Computed values

According to DFT-r2SCAN, Na2UO3 (C2/m) has a maximum local spin moment of 1.646 μ_B. At the TM level, a sheet of ZrVTe4 (P2/m) (2 layers) shows a maximum local spin moment of 1.499 μ_B. According to SOGGA11, Na2Cu3Ge4O12 (P-1) (remark: not the ground state; doubtful: the moment doesn't fit the electron count, so bands are partly filled on this k-mesh) has a maximum local spin moment of 0.566 μ_B. According to PBEsol+U, LiFeF4 (I-4) has a maximum local spin moment of 3.850 μ_B. According to DFT-HSE06, Mg2VO4 (C2/m) has a maximum local spin moment of 0.857 μ_B. According to DFT-r2SCAN, the neutral point defect Na_K in KNaSmNbO5 (P4/nmm) (36 atoms per supercell) (remark: doubtful: the cells may be in different spin or electronic states, so their differences needn't come from the stated change) has a maximum local spin moment of 4.979 μ_B. At the MS-PBEl level, FeTa2O6 (C2/m) shows a maximum local spin moment of 3.634 μ_B. Experimentally, FeTa2O6 (P42/mnm) has an ordered moment of 4.08 μB (for Fe). At the DFT-PBEsol level, MgVO3 (Cmcm) (-3% biaxial strain parallel to (010)) shows a maximum local spin moment of 0.988 μ_B, a median energy of optical transitions of 6.516 eV and an average in-plane stress (σ_xx + σ_yy)/2 (tensile > 0) of -6.250 GPa. According to DFT (LDA), beta-O (R-3m) has a maximum local spin moment of 0.556 μ_B. At the r2SCAN50 level, the point defect Ga_Hg in MgCd2HgTe4 (I-42m) (sublattice concentration 1/4) shows a maximum local spin moment of 0.258 μ_B. At the DFT-HSE06 level, Cs2ReF2I4 (I4/mmm) shows a maximum local spin moment of 2.694 μ_B. At the DFT-r2SCAN level, Ag2CoSnS4 (I-4) (+1% biaxial strain in the (001) plane, other dimensions held) shows a maximum local spin moment of 2.372 μ_B, a ΔE vs. the undeformed cell of 1.810 meV per atom and an average in-plane stress (σ_xx + σ_yy)/2 (tensile > 0) of 1.262 GPa. According to mBEEF, AcCuTeO6 (P312) has a maximum local spin moment of 0.978 μ_B. At the HSE06+D3(BJ) level, a two-dimensional (2D) nanosheet of Ca2FeO3Br (P4/nmm) (2-layer slab) (remark: not the ground state) shows a maximum local spin moment of 4.027 μ_B. According to HSE06+D3(BJ), HoSBr (Pmmn) (at the lattice parameters of HoSI) has a maximum local spin moment of 3.951 μ_B. According to DFT-PBEsol, wolframite NiWO4 (+3% biaxial strain parallel to (100)) (remark: not the ground state) has a maximum local spin moment of 1.540 μ_B, a ΔE vs. the undeformed cell of 16.38 meV per atom and an average in-plane stress (σ_xx + σ_yy)/2 (tensile > 0) of 8.368 GPa. As measured, unstrained NiWO4 (P2/c) has an ordered moment of 2.25 μB (single crystal, for Ni, single-crystal neutron diffraction). At the TASK level, Ba2UMnS6 (Fm-3m) shows a maximum local spin moment of 4.198 μ_B. At the DFT-HSE06 level, SnMn2F6 (P-31m) shows a maximum local spin moment of 4.645 μ_B. At the LDA+U level, VGeO4 (Pmmn) shows a maximum local spin moment of 1.020 μ_B. According to MVS, zircon-type GdVO4 (-0.8% strain applied along the [001] axis) has a maximum local spin moment of 6.744 μ_B. At the PBEsol+SOC level, EuPdRuGe2 (I-4m2) shows a maximum local spin moment of 6.440 μ_B and a maximum absolute local orbital moment of 0.389 μ_B. According to PBEsol+SOC, CuTa2O6 (Immm) (remark: doubtful: the moment doesn't fit the electron count, so bands are partly filled on this k-mesh) has a maximum local spin moment of 0.560 μ_B and a maximum absolute local orbital moment of 0.107 μ_B. At the SOGGA level, double perovskite Ba2LuRuO6 (relaxed from Fm-3m) shows a maximum local spin moment of 1.835 μ_B. Experimentally, it has an ordered moment of 2.43 μB (powder, for Ru, 5 K, elastic neutron scattering). According to HSEsol, BeMn3Se4 (Cm) has a maximum local spin moment of 4.444 μ_B. At the PBEsol+SOC level, CsKUBr6 (F-43m) shows a maximum local spin moment of 1.645 μ_B and a maximum absolute local orbital moment of 3.026 μ_B. According to DFT-PBEsol, wurtz-stannite Cu2FeSiS4 (up-down-up-down spin configuration) has a maximum local spin moment of 3.034 μ_B and an energy relative to the FM-initialized state of -8.463 meV per Fe atom. In experiments on Cu2FeSiS4 (Pmn21), the ordered moment is 2.9 μB (for Fe, 2 K, neutron powder diffraction). According to DFT (LDA), VGe2 (P6_222) (at the lattice parameters of TiGe2) (remark: doubtful) has a maximum local spin moment of 0.000 μ_B. At the PBEsol+U+SOC level, U3O8 (Cmmm) (started as Cmmm) (remark: doubtful: the cells may be in different spin or electronic states, so their differences needn't come from the stated change) shows a maximum local spin moment of 0.672 μ_B and a maximum absolute local orbital moment of 1.080 μ_B. According to DFT (LDA), cubic perovskite SrFeO3 (Pm-3m) (uud spin arrangement) has a maximum local spin moment of 2.582 μ_B and an energy relative to the FM-initialized state of 244.0 meV per Fe atom. Experiment gives SrFeO3 (perovskite, Pm-3m) an ordered moment of 2.7 μB (for Fe, 77 K, helical spin structure). At the DFT (LDA) level, V3Se2Te4 (P-6m2) shows a maximum local spin moment of 0.832 μ_B. At the DFT-HSE06 level, MnC2N2S2 (P-1) shows a maximum local spin moment of 4.487 μ_B. In the lab, MnC2N2S2 (C2/m) shows an ordered moment of 4.02 μB (for Mn, 1.5 K, neutron powder diffraction). At the DFT-r2SCAN level, the point defect Li_Cu in SrCuF4 (I4/mcm) (sublattice concentration 1/4) shows a maximum local spin moment of 0.675 μ_B.